[DFT-r2SCAN] tetragonal AlFe5V4(101) surface (space group P4/mmm), 11.1 Å thick film (remark: doubtful): net magnetic moment μ = 0.61 μ_B/atom
[DFT-HSE06] BiP9 (space group P21): formation enthalpy = 0.06 eV atom⁻¹
[r2SCAN with HSE06 band edges] rhombohedral Mg3TeO6 (space group R3), magnesium self-interstitial, in the growth environment that most promotes this defect (remark: further charges may be stable): defect formation energy at mid-gap = 1.57 eV
[DFT-r2SCAN] hexagonal Ba3Si5 (space group P-62m): calculated density = 4.001 g cm⁻³, average nearest-neighbor distance = 2.772 Å, a = 7.401 Å, lattice parameter c = 4.833 Å, mean distance between the barium site and the 10 closest atoms = 3.474 Å
[PBE0] perovskite MnEuO3: calculated min. direct gap = 2.97 eV
[DFT-r2SCAN] LaMgRu (space group C2/m): C_abs/V of a small sphere in water (400–700 nm) = 15 μm²/μm³, C_abs/V of a small sphere in water (700–1350 nm) = 4.5 μm²/μm³
[r2SCANh] tetragonal CdPt4Pd9Cr8Mg2 (space group P4/mmm): calculated band gap = 0.00 eV
[DFT-r2SCAN] monoclinic Al2MgO4 (space group Cm): average volume per atom = 9.4 Å³/atom [experiment: Al2MgO4 (Fd-3m): volume = 9.87 Å³/atom (diffraction)]
[DFT-HSE06] Y2C, (10-11) surface slab, thickness ≈ 9 Å, Sc substituted for the outermost Y: calculated band gap = 0.00 eV
[DFT-r2SCAN] thiospinel Co2NiS4(110) surface, outermost layer NiCoS2, subsurface S: E_vac − E_F = 5.40 eV
[r2SCAN + spin-orbit coupling] TlClO4 (space group Pnma), electrons: 900 K Seebeck coefficient when doped to 1e+18 carriers per cubic centimeter = -719 uV/K, 900 K Seebeck coefficient when doped to 1e+19 carriers per cubic centimeter = -521 uV/K, 900 K Seebeck coefficient when doped to 1e+20 carriers per cubic centimeter = -325 uV/K, 900 K Seebeck coefficient when doped to 1e+21 carriers per cubic centimeter = -140 uV/K
[DFT-r2SCAN] monoclinic Zr8C2O (space group C2/m): mean interband ε″ (800–2500 nm) = 35
[DFT-r2SCAN] monoclinic CH3NH3SnBr3 (space group Pm): r2SCAN gap without SOC = 1.02 eV
[r2SCAN+rVV10] tetragonal AcCsTe4 (space group P4/nbm): average volume per atom = 40.9 Å³/atom
[DFT-HSE06] monoclinic CrTlK2Cl8 (space group P2/m): calculated band gap = 2.56 eV
[DFT-r2SCAN] tetragonal In5MgLa2 (space group I4/mmm): orbital-resolved DOS at E_F for La 5d (eV⁻¹ per La atom) = 0.77, orbital-resolved DOS at E_F for La 4f (eV⁻¹ per La atom) = 0.10, orbital-resolved DOS at E_F for In 5s (eV⁻¹ per In atom) = 0.068, orbital-resolved DOS at E_F for In 5p (eV⁻¹ per In atom) = 0.30